{"formula": "Pu3ScNa4S8", "sg": "R-3m", "xc": "DFT (r2SCAN)", "magnetisation [T]": 0.48}
{"formula": "ordered ZrTiGe0.5Si0.5", "sg": "P4mm", "xc": "DFT (r2SCAN)", "magnetisation [T]": 0.18, "spin polarisation at Fermi level [%]": -13}
{"formula": "AlFe8V3", "sg": "P3m1", "xc": "DFT (r2SCAN)", "magnetisation [T]": 0.88, "spin polarisation at Fermi level [%]": -50}
{"formula": "Mn2PuCeAs2O2", "sg": "P4mm", "xc": "DFT (r2SCAN)", "magnetisation [T]": 0.32}
{"formula": "Eu3SbO7", "sg": "Cmcm", "xc": "DFT (r2SCAN)", "magnetisation [T]": 1.38}
{"formula": "Ca5PuS6", "sg": "C2/m", "xc": "DFT (r2SCAN)", "magnetisation [T]": 0.24, "spin polarisation at Fermi level [%]": 75}
{"formula": "Cu8Sr8O17", "sg": "C2/m", "xc": "DFT (r2SCAN)", "magnetisation [T]": 0.006, "spin polarisation at Fermi level [%]": -11}
{"formula": "SnCuTi4C2", "sg": "P-6m2", "xc": "DFT (r2SCAN)", "magnetisation [T]": 0.072, "spin polarisation at Fermi level [%]": -20}
{"formula": "Fe2U3Ge7", "sg": "Cmmm", "xc": "DFT (r2SCAN)", "magnetisation [T]": 0.24, "spin polarisation at Fermi level [%]": 55, "measured": "net moment = 0.275 μB/atom (at 2 K, by magnetisation measurements, on a single crystal)"}
{"formula": "Al5Mn6Ti", "sg": "Immm", "xc": "DFT (r2SCAN)", "magnetisation [T]": 1.24, "spin polarisation at Fermi level [%]": -33}
{"formula": "In2RhEu", "sg": "Cmcm", "xc": "DFT (r2SCAN)", "magnetisation [T]": 0.88, "spin polarisation at Fermi level [%]": 39}
{"formula": "La2Rh4IrSb3", "sg": "P-4m2", "xc": "DFT (r2SCAN)", "magnetisation [T]": 0.039, "spin polarisation at Fermi level [%]": 2}
{"formula": "NpInCsCl6", "sg": "P312", "xc": "r²SCAN+rVV10", "magnetisation [T]": 0.10}
{"formula": "IrFe2", "sg": "C2/m", "xc": "DFT (r2SCAN)", "magnetisation [T]": 1.96, "spin polarisation at Fermi level [%]": -32}
{"formula": "Ni3Ba", "sg": "R-3m", "xc": "DFT (r2SCAN)", "magnetisation [T]": 0.079, "spin polarisation at Fermi level [%]": 1}